NiPtCoSi3 (space group Pmm2), (100) plane strained biaxially by -1% by r2SCAN => atomic volume 13.5 Å³/atom
Ga4As2O9 (space group Pbam) by r2SCAN => atomic volume 12.3 Å³/atom
Pt2SeS (space group P-4m2) by r2SCAN => atomic volume 20.2 Å³/atom
C30H24N4 (space group P-1) by r²SCAN+rVV10 => atomic volume 9.4 Å³/atom
RuNb7 (space group Im-3m) by r2SCAN => atomic volume 17.3 Å³/atom
AgPd3Ho4As4 (space group Pm) by r2SCAN => atomic volume 19.3 Å³/atom
CuNiFe2 (space group P4/mmm) by r2SCAN => atomic volume 11.4 Å³/atom
La6As3PSe2 (space group C2/m) by PBEsol => atomic volume 27.8 Å³/atom
ordered In0.5Al0.5P (space group P-4m2), (001) plane strained biaxially by +1% by r2SCAN => atomic volume 23.1 Å³/atom
ordered RbI0.625Br0.375 (space group R-3m) by r²SCAN+rVV10 => atomic volume 45.4 Å³/atom
MnLa2O4 (space group I4/mmm), at a pressure of 16 GPa by MACE-MPA-0 (machine-learned potential) (remark: doubtful: it relaxed to a cell whose proportions differ from the given one's by over 8%) => atomic volume 13.6 Å³/atom
Zr3GeO8 (space group I-42m), at 1.5 GPa by r2SCAN => atomic volume 10.9 Å³/atom [experimental value: Zr3GeO8 (I-42m) at ambient pressure: volume 10.91 Å³/atom (diffraction)]